DFT results

When HfSnO4 in I-4m2 is calculated with DFT-HSE06, the calculated band gap is 4.90 eV. We ran r2SCAN+rVV10 on Cl7 Ga2 In1 in No. 33 and found that its shear modulus is 6.5 GPa, its Young's modulus is 16.8 GPa, its Poisson ratio is 0.30, its density is 3.08 g/cm³, its hydrostatic bulk modulus is 13.7 GPa and its universal anisotropy index is 0.47. In the lab, CH4N2S (P21/c) shows a = 4.237, b = 7.145, c = 13.009 Å (300 K, synchrotron X-ray powder diffraction, on the paper's own axes). We ran HSE06+D3 on CH4N2S in P21/c (remark: doubtful: two programs disagree under rVV10) and found that its lattice constant a is 4.114 Å. We ran DFT-HSE06 on Se5 Tl2 (010) in No. 12 (film 12.3 angstroms in thickness) and found that its surface ionization energy is 4.83 eV.